Computed values

* Al4BPAs4 (Imm2): hybrid DFT (HSE06) calculated band gap 1.4 eV
* YbHfRh2 (P4/mmm): DFT (r2SCAN) site moments (Yb) 0.34 μB
* hexagonal V4AuC3 (P63/mmc), nickel substituting for gold (Ni_Au), 12.5% Ni-doped: MS-B86bl density of states within about 0.4 eV of the Fermi level 0.574 states/eV per atom
* trigonal IrPt2Al2 (P-3m1), under an applied pressure of 20 GPa: hybrid DFT (HSE06) calculated band gap 0.0 eV
* orthorhombic NiIrGe2 (Pmc21): DFT (r2SCAN) formation energy -0.3 eV per atom
* orthorhombic SrAl2 (Imma): DFT (r2SCAN) quadrupole coupling size (Al) 1.85 MHz, highest NQR line (Al) 0.493 MHz
* TaZr/a-Al2O3 stack: DFT (r2SCAN) (remark: a learned potential made the glass; this method failed a lab check: effective work function on HfO₂) effective work function 3.696 eV
* orthorhombic Ca3ScNSb2 (Immm): BEEF-vdW calculated band gap 0.0 eV
* Sc4TiNi5 (P4/mmm), (105) surface, no spin: DFT (r2SCAN) work function 3.6 eV
* monoclinic TlMnTiCl6 (Cc): r2SCAN+U+rVV10 shifted to the HSE06 gap refractive index at long wavelengths 1.85, electronic permittivity 3.44, refractive index at 589 nm 1.91, birefringence at long wavelengths 0.015, birefringence at 589 nm 0.019, onset of direct absorption at 1 per μm 2.81 eV
* cubic CeO2(111) grown on InSe(0001) [P63/mmc]: r2SCAN+rVV10 work of separation 0.441 J/m², shortest distance across 3.30 Å, interface dipole 0.306 eV
* I41md TaAs(103) on P21/m Bi2In4S9(100): r2SCAN+rVV10 shortest distance across 2.39 Å, interface dipole -0.56 eV
* trigonal CsSrSbCl6 (P312): r2SCAN+rVV10 mean Bader charge (Cs) 0.90 e, mean Bader charge (Sr) 1.63 e, mean Bader charge (Sb) 1.71 e, mean Bader charge (Cl) -0.71 e
* F-43m GaN(110) on F-43m CdTe(110): r2SCAN+rVV10 work of separation 0.894 J/m², shortest distance across 2.26 Å, interface dipole 0.173 eV
* rhombohedral Tl2SrTe2 (R-3m): r2SCAN+rVV10 field gradient Vzz (Tl) -1.20 ×10²¹ V/m², field gradient's asymmetry (Tl) 0.00, field gradient Vzz (Sr) 0.32 ×10²¹ V/m², field gradient's asymmetry (Sr) 0.00, quadrupole coupling size (Sr) 2.40 MHz, highest NQR line (Sr) 0.399 MHz
* tetragonal CoNi2Cu (P4/mmm): DFT (r2SCAN) field gradient Vzz (Co) 0.54 ×10²¹ V/m², field gradient's asymmetry (Co) 0.00, quadrupole coupling size (Co) 5.48 MHz, highest NQR line (Co) 1.17 MHz, field gradient Vzz (Ni) 0.18 ×10²¹ V/m², field gradient's asymmetry (Ni) 0.00
* Zn2BrCl3 (Fmm2): r2SCAN+D3(BJ) (remark: doubtful) hole mass (harmonic mean over directions) 2.257 m_e
* monoclinic PdAg2Au3 (P21/m): DFT (r2SCAN) states at the Fermi level per eV per atom of its element (Pd 4d) 0.30, states at the Fermi level per eV per atom of its element (Ag 4d) 0.049, states at the Fermi level per eV per atom of its element (Au 5d) 0.080
* tetragonal CuIrAl4 (P4/mmm), 1/1 SL: hybrid DFT (HSE06) calculated band gap 0.0 eV
* monoclinic BaRuCl6 (C2/c), at T = 300 K: r2SCAN+rVV10 median free path (heat carriers) 22 nm, median speed (heat carriers) 1.8 km/s, median lifetime (heat carriers) 12 ps
* C5H5BF4KNO (Pbcm): r2SCAN+rVV10 distance to the next valence band 0.00 eV
* hexagonal Na2OsO4 (P-62m): HSE06 + spin-orbit coupling (remark: The electrons are so heavy that they may hop rather than move in bands, which the calculation assumes) undoped Seebeck coefficient (c, 900 K) 1032 μV/K
* TaSbRh6 (P4/mmm), 2 + 2 superlattice: hybrid DFT (HSE06) density of states within about 0.4 eV of the Fermi level 0.369 states/eV per atom
* tetragonal CeNi2Si2 (I4/mmm): DFT (r2SCAN) volume 15 Å³ per atom; vs expt.: volume 15.60 Å³/atom (diffraction)
* RuZn (P4/nmm): DFT (r2SCAN) reflectance (450 nm) 67 %, reflectance (550 nm) 64 %, reflectance (633 nm) 64 %, reflectance (650 nm) 64 %
* orthorhombic Ca6PdPt2 (Immm): DFT (r2SCAN) reflectance (450 nm) 45 %, reflectance (550 nm) 73 %, reflectance (633 nm) 66 %, reflectance (650 nm) 66 %
* orthorhombic SrYGa3 (Cmcm): DFT (r2SCAN) wavelength (dip in reflectance) 420 nm, reflectance (dip in reflectance) 39 %
* monoclinic SrFe2(SeO3)4 (P2/m), at T = 300 K: r2SCAN+U lattice thermal conductivity (a) 2.8 W/(m K), lattice thermal conductivity (b) 4.5 W/(m K), lattice thermal conductivity (c) 2.9 W/(m K)
* triclinic C13H11N3O2S (P-1): r2SCAN+rVV10 electron effective mass 6.80 electron masses
* orthorhombic Na3Eu(CO3)3 (Ama2): DFT (r2SCAN) energy above hull 0.0 meV/atom, cohesive energy 5.41 eV/atom, density 3.41 g/cm³
* zinc-blende GaSb (F-43m): hybrid DFT (HSE06) calculated band gap 0.8 eV; vs expt.: band gap 0.68 eV (zinc-blende, direct)
* monoclinic Hf2Ga2Al3 (C2/m): DFT (r2SCAN) shear modulus 82.5 GPa, Young's modulus 201 GPa, Poisson ratio 0.22, density 8.02 g/cm³, hydrostatic bulk modulus 119 GPa, universal anisotropy index 0.34